DFT results

Calculations on Fe3Ni2Ir4 (C2/m) with r²SCAN yield a formation energy of 0.0 eV per atom.
With LDA, we obtain for Zr4Co4ZnAg (C2/m) (remark: doubtful: it includes the strain energy of another functional's geometry) a formation energy of -0.3 eV per atom.
With r²SCANh, we obtain for Cu4ZnS3 (C2) a formation energy of -0.4 eV per atom.
With r²SCAN, we obtain for AgBiZrS4 (Imma) a formation energy of -1.0 eV per atom.
Calculations on pyrophanite (manganese(II) titanate) (R-3) with HSE yield a formation energy of -2.8 eV per atom. When it is measured, the formation enthalpy is -1359 kJ/mol (298 K, Kubaschewski's thermochemical tables).
Calculations on Y3Pt5Cu2 (P4/mbm) with r²SCAN yield a formation energy of -1.0 eV per atom.
Calculations on CsLi2Cd2F7 (Imm2) with r²SCAN yield a formation energy of -2.7 eV per atom.
Calculations on ZnO (P63mc) with r²SCAN yield a formation energy of -1.6 eV per atom. Experiment gives ZnO (hexagonal, P63mc) a formation enthalpy of -350.5 kJ/mol (298 K).
Calculations on nickel carbide (R-3c) with GGA-PBEsol yield a formation energy of 0.0 eV per atom. As measured, Ni3C (hexagonal, R-3c) has a formation enthalpy of 36 kJ/mol (298 K).
With LDA, we obtain for kotulskite (palladium monotelluride) a formation energy of -0.4 eV per atom. Experiment gives it a formation enthalpy of -37.7 kJ/mol (kotulskite, 298.15 K).
Calculations on divanadium carbide (P42/mnm) with r²SCAN yield a formation energy of -0.5 eV per atom. Experiment gives V2C (β, hexagonal, P63/mmc) a formation enthalpy of -147.4 kJ/mol (298 K).
Calculations on a chemically disordered alloy of CdGeP0.75As1.25 (I-42d) with r²SCAN+rVV10 yield a formation energy of -0.1 eV per atom.
Calculations on CsNi(SCN)3 (P21/c) with r²SCAN yield a formation energy of -0.1 eV per atom.
With r²SCAN+rVV10, we obtain for beryllium sulphate (R-3) a formation energy of -2.0 eV per atom. Experimentally, BeSO4 (α, I-4) has a formation enthalpy of -288.05 kcal/mol (298 K).
Calculations on Lu10PN (P2/m) with GGA-PBEsol yield a formation energy of -0.5 eV per atom.
With HSE, we obtain for KNaTe (P4/nmm) a formation energy of -1.1 eV per atom.